Simulation summary

Formula  Space group  System  Theory  Remark  Result  observed
α-SnSe  Pnma  on the r2SCAN+rVV10 structure  DD-r²SCANH with spin-orbit coupling  -  calculated energy band gap 1.1 eV  band gap 0.88 eV (polycrystal, 95% dense, UV-Vis-NIR reflectance)
Ca2Ir2Al3  #12  -  r²SCAN  -  reflectivity at 450 nm 43 %; reflectivity at 550 nm 47 %; reflectivity at 633 nm 51 %; reflectivity at 650 nm 53 %  -
Ta2AlC(0001)/YNbO4(010)  -  -  r²SCAN+rVV10  this method failed a lab check: work of separation  work of separation per unit area 1.92 J m-2  -
Cs2RuO4  Pnma  -  r²SCAN  -  incompressibility 23 GPa  -